DFT (r2SCAN) run on tetragonal SrMnIrAs2 (I-4m2, No. 119) finished: energy above hull = 98 meV/atom, cohesive energy = 4.33 eV/atom, states at Fermi level = 0.44 per eV per atom, unenhanced Sommerfeld coefficient = 5.20 mJ/(mol K²), density = 7.98 g/cm³, formation energy with spin-orbit coupling = -0.749 eV/atom
DFT (r2SCAN) run on monoclinic Na2Rh3O6 (C2/m, No. 12) finished: energy above hull = 22 meV/atom, cohesive energy = 4.47 eV/atom, states at Fermi level = 0.32 per eV per atom, unenhanced Sommerfeld coefficient = 8.2 mJ/(mol K²), density = 5.82 g/cm³
DFT (r2SCAN) run on monoclinic Ca3Pt2Ga4 (C2/m, No. 12) finished: energy above hull = 38 meV/atom, cohesive energy = 4.04 eV/atom, states at Fermi level = 0.49 per eV per atom, unenhanced Sommerfeld coefficient = 10.53 mJ/(mol K²), density = 6.81 g/cm³, formation energy with spin-orbit coupling = -0.809 eV/atom
DFT (r2SCAN) run on monoclinic Sc6SbAs5 (C2/m, No. 12) finished: energy above hull = 20 meV/atom, cohesive energy = 4.92 eV/atom, states at Fermi level = 0.12 per eV per atom, unenhanced Sommerfeld coefficient = 3.4 mJ/(mol K²), density = 4.98 g/cm³, formation energy with spin-orbit coupling = -1.495 eV/atom
DFT (r2SCAN) run on orthorhombic Y2Cu5Ga3 (Ibam, No. 72) finished: energy above hull = 46 meV/atom, cohesive energy = 4.01 eV/atom, states at Fermi level = 0.49 per eV per atom, unenhanced Sommerfeld coefficient = 11.6 mJ/(mol K²), density = 7.07 g/cm³
DFT (r2SCAN) run on tetragonal Sc3FeAu2 (P4/mmm, No. 123) finished: energy above hull = 93 meV/atom, cohesive energy = 4.49 eV/atom, states at Fermi level = 0.77 per eV per atom, unenhanced Sommerfeld coefficient = 10.98 mJ/(mol K²), density = 8.79 g/cm³, formation energy with spin-orbit coupling = -0.579 eV/atom
DFT (r2SCAN) run on tetragonal Y5Ga2Sb (I4/mcm, No. 140) finished: energy above hull = 11 meV/atom, cohesive energy = 4.38 eV/atom, states at Fermi level = 0.74 per eV per atom, unenhanced Sommerfeld coefficient = 13.92 mJ/(mol K²), density = 5.53 g/cm³, formation energy with spin-orbit coupling = -0.773 eV/atom
DFT (r2SCAN) run on tetragonal Y5Ru2Sn (I4/mcm, No. 140) finished: energy above hull = 22 meV/atom, cohesive energy = 5.05 eV/atom, states at Fermi level = 0.77 per eV per atom, unenhanced Sommerfeld coefficient = 14.48 mJ/(mol K²), density = 6.27 g/cm³, formation energy with spin-orbit coupling = -0.489 eV/atom
DFT (r2SCAN) run on orthorhombic CaIrGaAl3 (Pmma, No. 51) finished: energy above hull = 95 meV/atom, cohesive energy = 4.45 eV/atom, states at Fermi level = 0.25 per eV per atom, unenhanced Sommerfeld coefficient = 3.54 mJ/(mol K²), density = 5.75 g/cm³, formation energy with spin-orbit coupling = -0.642 eV/atom
DFT (r2SCAN) run on hexagonal YbCuSb (P63/mmc, No. 194) finished: energy above hull = 0.0 meV/atom, cohesive energy = 3.60 eV/atom, states at Fermi level = 0.25 per eV per atom, unenhanced Sommerfeld coefficient = 1.80 mJ/(mol K²), density = 8.89 g/cm³, formation energy with spin-orbit coupling = -0.766 eV/atom
DFT (r2SCAN) run on hexagonal YbRhSn (P-62m, No. 189) finished: energy above hull = 15 meV/atom, cohesive energy = 4.39 eV/atom, states at Fermi level = 0.97 per eV per atom, unenhanced Sommerfeld coefficient = 6.87 mJ/(mol K²), density = 10.51 g/cm³, formation energy with spin-orbit coupling = -0.836 eV/atom
DFT (r2SCAN) run on orthorhombic Zr2IrZn (Amm2, No. 38) finished: energy above hull = 63 meV/atom, cohesive energy = 5.62 eV/atom, states at Fermi level = 0.60 per eV per atom, unenhanced Sommerfeld coefficient = 5.68 mJ/(mol K²), density = 9.80 g/cm³, formation energy with spin-orbit coupling = -0.629 eV/atom
r2SCAN+rVV10 run on monoclinic Cs8At3Cl4 (C2/m, No. 12) finished: energy above hull = 98 meV/atom, states at Fermi level = 0.05 per eV per atom, unenhanced Sommerfeld coefficient = 2.0 mJ/(mol K²), density = 3.74 g/cm³, formation energy with spin-orbit coupling = -1.753 eV/atom
DFT (r2SCAN) run on orthorhombic MoP (Pnma, No. 62) finished: energy above hull = 99 meV/atom, cohesive energy = 5.12 eV/atom, states at Fermi level = 0.47 per eV per atom, unenhanced Sommerfeld coefficient = 2.22 mJ/(mol K²), density = 7.26 g/cm³ [lab value: MoP (P-6m2): Sommerfeld coefficient = 2.38 mJ/(mol K²) (from the heat capacity, on a single crystal); MoP (hexagonal, P-6m2): density = 7.34 g/cm³ (298 K)]
DFT (r2SCAN) run on hexagonal Sc3NiPt2In3 (P-62m, No. 189) finished: energy above hull = 0.0 meV/atom, cohesive energy = 4.83 eV/atom, states at Fermi level = 0.74 per eV per atom, unenhanced Sommerfeld coefficient = 15.57 mJ/(mol K²), density = 9.19 g/cm³, formation energy with spin-orbit coupling = -0.901 eV/atom
r2SCAN+rVV10 run on Sn2Se3 (R-3m) finished: energy above hull = 27 meV/atom, cohesive energy = 3.44 eV/atom, states at Fermi level = 0.30 per eV per atom, unenhanced Sommerfeld coefficient = 3.50 mJ/(mol K²), density = 6.06 g/cm³, formation energy with spin-orbit coupling = -0.424 eV/atom